NaCl-type neptunium monophosphide
functional: LDA (VWN)
density of states within about 0.2 eV of the Fermi level: 3.547 states/eV per atom
mean Fermi velocity: 0.885 10⁵ m/s
spin polarisation near the Fermi level: 86.74 %
largest spin moment on one atom: 3.239 μB
expt.: ordered moment = 2.2 μB (for Np)

Ag2AuGaF6 (space group C2/m)
functional: PBEsol
bulk modulus: 56 GPa

Pb2CoPuO8 (space group P2/m)
functional: r2SCAN
electron density of states mass: 0.94 m_e
effective density of conduction states at 300 K: 2.3e+19 per cm³
distance to the next conduction band of its spin: 0.34 eV
hole mass: 5.0 m_e
hole density of states mass: 7.1 m_e
effective density of valence states at 300 K: 4.7e+20 per cm³

Ni2ZnAl2 (space group P-3m1)
functional: r2SCAN
reflectance (450 nm): 42 %
reflectance (550 nm): 47 %
reflectance (633 nm): 53 %
reflectance (650 nm): 55 %